Computed values

With HSE06, we obtain for In2Si2O7 (space group C2/m) a computed largest energy gap near the Fermi level of 4.739 eV and a computed E_gap (HOMO-LUMO) of 4.739 eV. With r²SCAN, we obtain for the (10-10) surface plane of hexagonal GaN (GaN termination above GaN, from the bulk band edges) a surface electron affinity of 3.6 eV. In the lab, it shows a surface electron affinity of 4.06 eV ((10-10) face, scanning tunnelling spectroscopy in vacuum).